DFT results

Au4Pd3Mg2 (C2/m, #12) by r2SCAN meta-GGA => Pd 4d orbital occupancy per atom 9.5, centre of gravity of the occupied Pd 4d states with respect to the Fermi energy -2.55 eV, Au 5d orbital occupancy per atom 9.8, centre of gravity of the occupied Au 5d states with respect to the Fermi energy -4.56 eV
ZrFeSbO6 (P312, #149) by r2SCAN+U => distance to the convex hull 53 meV atom⁻¹, density ρ 5.82 g/cc, E_form (SOC) -2.352 eV/atom
ZrCe3Rb3Se8 (R-3m, #166) by r2SCAN+rVV10 shifted to the HSE06 gap => calculated energy difference ΔE (absorption onset minus band gap) 0.30 eV, direct-transition absorption onset at α = 10 × 10⁴ cm⁻¹ 4.41 eV, coefficient of direct absorption for 589 nm light 0.00 per μm, ideal solar cell efficiency for a 0.5 μm thick absorber with direct absorption only 7.9 %
cubic FeSrO3, double counting: fixed, kelvin: 600 by r2SCAN+DMFT at 600 K with a fixed double counting, paramagnetic => charge gap of the paramagnetic DMFT solution 0.0 eV, maximum persistent local moment μ_loc (one Cartesian component, paramagnetic DMFT) 2.20 μ_B, largest instantaneous local magnetic moment along one axis from DMFT 2.58 μ_B; vs observed: FeSrO3 (Pm-3m): band gap = 0.0 eV (film, ellipsometry)
IrOs2P6 (Pnnm, #58), (001) surface by r2SCAN meta-GGA => surface formation energy 1.5 J/m^2
karrooite (Ti2MgO5) (Cmcm, #63), temperature: 300 by r2SCAN meta-GGA => maximum directional lattice thermal conductivity at room temperature from the Boltzmann transport equation with r2SCAN 10.85 W/(m K), isotopically pure average lattice thermal conductivity at room temperature (r2SCAN, BTE) 9.98 W/(m K), proportion of heat-carrying phonon scattering due to four-phonon interactions in an r2SCAN BTE calculation at room temperature 7.2 %, κ-weighted median phonon MFP (r2SCAN, BTE, 300 K) 67.7 nm, lattice contribution to the thermal conductivity along a at room temperature (Boltzmann transport, r2SCAN functional) 10.85 W/(m K), b-axis lattice thermal conductivity at room temperature from the Boltzmann transport equation with r2SCAN 9.30 W/(m K)
W3SiGe5 (C2) by SG4 => mean atomic volume 15 Å^3/atom
Cs2Cd2SPo2 (C2/m) by DD-RSH-CAM => calculated maximum bandgap in the neighbourhood of the Fermi energy 2.147 eV, calculated energy separation between the highest filled and lowest empty states 2.147 eV
GeB39As37Te (P3, #143), (11-20) surface by r2SCAN meta-GGA (remark: may be polar) => surface formation energy 1.8 J/m^2
NiCeAsO (P4/nmm, #129) by r2SCAN meta-GGA => ⟨q_Bader⟩(Ce) 2.01 e, ⟨q_Bader⟩(Ni) 0.01 e, ⟨q_Bader⟩(As) -0.72 e, ⟨q_Bader⟩(O) -1.30 e
wurtzite CdS, 300 K by r2SCAN+rVV10 => cubic-to-harmonic force ratio in percent at classical thermal displacements 23, percentage of the inverse lifetime of heat-carrying phonons due to four-phonon collisions 39, percentage of lattice thermal conductivity from wave-like tunnelling 0.00
In2AuCa (Cmcm, #63) by DFT (PBEsol) => mean atomic volume 23 Å^3/atom; vs observed: volume = 23.29 Å³/atom (diffraction)
Ga4Ru4Y3 (I-43m, #217) by r2SCAN meta-GGA => ħω_p (intraband, unscreened) 2.37 eV, lowest plasmon excitation energy 13.30 eV, solar energy absorption of an opaque layer 44 %, T_lum (film thickness 10 nm) 30 %, interband ε2 averaged over 800–2500 nm 44
α-tetrathiafulvalene (C6H4S4) (P21/c, #14), under an applied pressure of 1 GPa by CAM-B3LYP => calculated band gap 5.0 eV
TiLi4O4 (Cmcm, #63) by r2SCAN shifted to the HSE06 gap => static refractive index n(0) 1.77, clamped-ion dielectric permittivity ε(∞) 3.14, refractive index n (λ = 589 nm) 1.80, static electronic birefringence 0.068, 589 nm birefringence 0.073, Abbe number 41
Fe3B7O13Cl (R3c, #161), 600 K by r2SCAN+U => cubic-to-harmonic force ratio in percent at classical thermal displacements 15, percentage of the inverse lifetime of heat-carrying phonons due to four-phonon collisions 8, percentage of lattice thermal conductivity from wave-like tunnelling 21